| Compound | Symmetry | Case | Method | Remark | Result | lab value |
|---|---|---|---|---|---|---|
| Cs2KNiF6 | Fm-3m | - | AM05 | - | density of states within about 0.4 eV of the Fermi level 0.309 states/eV per atom; spin polarisation near the Fermi level 80.46 %; largest spin moment on one atom 0.764 μB | - |
| orthorhombic CaB₅O₇F₃ | Cmc2₁ | temp. 300 K | DFT (r2SCAN) | - | frequency below which heat is carried (90%) 564 cm-1 | - |
| rhombohedral AuIn₂Sn₂Sb | R3̄m | neutral native tin interstitial, 24-site supercell, all Δμ = 0 relative to the elemental phases | DFT (LDA) | doubtful: it includes the strain energy of another functional's geometry | defect formation energy 0.2 eV | - |
| GeSb3Te6 | R3 | - | r2SCAN, for the best-conducting or the mean polarisation | above a zero of ε1 at 0.50 eV that is too damped to count | energy of the lowest plasmon for the best-conducting or the mean polarisation 16.14 eV | - |
| tetragonal ZrIr₂Zn | P4/mmm | +1.5% isotropic strain within the (110) plane | hybrid DFT (HSE06) | - | lowest optical phonon at the zone centre (negative if imaginary) 128.2 cm⁻¹ | - |
| monoclinic Ti₄GaSn | C2/m | - | DFT (r2SCAN) | - | states at the Fermi level per eV per atom of its element (Ti 3d) 0.75; states at the Fermi level per eV per atom of its element (Ga 4s) 0.008; states at the Fermi level per eV per atom of its element (Ga 4p) 0.18; states at the Fermi level per eV per atom of its element (Sn 5s) 0.011; states at the Fermi level per eV per atom of its element (Sn 5p) 0.082 | - |
| monoclinic V₃Co₇ | C2/m | - | hybrid DFT (HSE06) | - | density of states within about 0.4 eV of the Fermi level 0.412 states/eV per atom | - |
| monoclinic BiSn₄S₇ | Cm | - | r2SCAN+rVV10 | - | plasma frequency 1.26 eV; rms Fermi velocity 2.10 ×10⁵ m/s; resistivity times mean free path 69.6 ×10⁻¹⁶ Ω m²; lowest plasma frequency 0.77 eV; highest plasma frequency 1.59 eV; resistivity times mean free path along best axis 51.4 ×10⁻¹⁶ Ω m² | - |
| trigonal BeZn₂Te₃ | P3m1 | pressurized to 0.5 GPa | hybrid DFT (HSE06) | - | calculated smallest direct gap 2.727 eV | - |
| Ca2NiP | Amm2 | - | SevenNet-0 (machine-learned potential) | - | shear modulus (Hill average) 23.64 GPa; Young's modulus (Hill average) 61.79 GPa; Poisson's ratio (Hill average) 0.307; longitudinal speed of sound in a polycrystal 5.088 km/s; transverse speed of sound in a polycrystal 2.686 km/s; elastic Debye temperature 321.4 K | - |
| orthorhombic TiAg | Pmma | - | DFT (PBEsol) | - | volume 16 Å³ per atom | TiAg (P4/mmm): volume = 17.17 Å³/atom (diffraction) |
| tetragonal Ni₆RhPt | P4/mmm | - | r2SCAN + SOC | - | magnetic anisotropy constant 2.04 MJ/m³; magnetic anisotropy energy 0.17 meV per magnetic atom; magnetic anisotropy field 6.4 T; magnetic hardness parameter 2.01; bound on the energy product 127 kJ/m³; spin magnetisation 0.80 T | - |
| monoclinic Y₂ZnRhO₆ | P2₁/c | - | DFT (r2SCAN) | - | mean on site force constant (Y) 189 N/m; mean on site force constant (Zn) 146 N/m; mean on site force constant (Rh) 544 N/m; mean on site force constant (O) 178 N/m | - |
| triclinic KGe₂VCl₈ | P1̄ | - | r2SCAN+U+rVV10 | - | site moments (V) 1.74 μB | - |
| Na3In2GaO6 | P-31m | +2% uniaxial strain along [0001] | DFT (r2SCAN) | - | static permittivity 12 | - |
| trigonal LaIr₂O₆ | P3̄1m | - | DFT (r2SCAN) | - | largest spin moment within a sphere 0.63 μB | - |
| monoclinic Ti₇Br₁₆ | P2₁/c | - | r2SCAN+U+rVV10 shifted to the HSE06 gap | - | refractive index at 589 nm (along b) 1.75; refractive index at 589 nm (at 11° from c) 1.77; refractive index at 589 nm (at 36° from a) 2.11 | - |
| orthorhombic VCo₂Ni₅ | Fmm2 | - | DFT (r2SCAN) | - | field gradient Vzz (V) -1.60 ×10²¹ V/m²; field gradient's asymmetry (V) 0.95; quadrupole coupling size (V) 2.02 MHz; highest NQR line (V) 0.390 MHz; field gradient Vzz (Co) 1.22 ×10²¹ V/m²; field gradient's asymmetry (Co) 0.99 | - |
| monoclinic Ba₃Cu₆SiGe₂ | C2/m | - | SevenNet-0 (machine-learned potential) | - | volume 22 Å³ per atom | - |
| rhombohedral RhNb₃(PO₄)₆ | R3 | - | DFT (r2SCAN) | - | electrons per atom (filled shells, Rh 4d) 7.2; band centre from the valence band top (filled shells, Rh 4d) -1.74 eV; electrons per atom (filled shells, Nb 4d) 2.5; band centre from the valence band top (filled shells, Nb 4d) -6.08 eV; electrons per atom (filled shells, P 3p) 1.0; band centre from the valence band top (filled shells, P 3p) -6.63 eV | - |
| rhombohedral Cs₈AmO₆ | R3̄ | - | r2SCAN+rVV10 | - | sizes of spin moments (with spin-orbit coupling, Am) 4.51 μB | - |
| triclinic GdRuO₄ | P1̄ | temp. 300 K | DFT (r2SCAN) | - | median speed (heat carriers along the best direction) 2.2 km/s; median lifetime (heat carriers along the best direction) 9.6 ps | - |
| orthorhombic PrSi | Pnma | - | DFT (r2SCAN) | - | mean interband ε2 from 800 to 2500 nm 18 | - |
| rhombohedral Y₈GaTe₄S₃ | R3̄m | tellurium-site selenium (site 1 of 2), on 1 of 8 sublattice sites | DFT (LDA) | - | density of states within about 0.4 eV of the Fermi level 0.393 states/eV per atom | - |